Values from experiment

composition & method & conventional cell volume \\
\hline
CHN2 (P21/c, 32 atoms per cell, 293 K, diffraction) & experiment & 336.7 Å³, or 10.52 Å³ per atom \\